Calculated properties

formula, space group, theory, electrons' onset of fast impact ionisation by G0W0 [eV], "calculated band gap by G0W0, as the ionisation rates use it [eV]", holes' onset of fast impact ionisation by G0W0 [eV], lifetime of electrons 15 eV above the conduction bottom by G0W0 [fs], measured
TaSbO4, Pnna, G0W0 from r²SCAN, 7.37, 4.69, 7.4, 1.01, "TaSbO4 (Pna21): band gap = 3.7 eV (powder, diffuse reflectance)"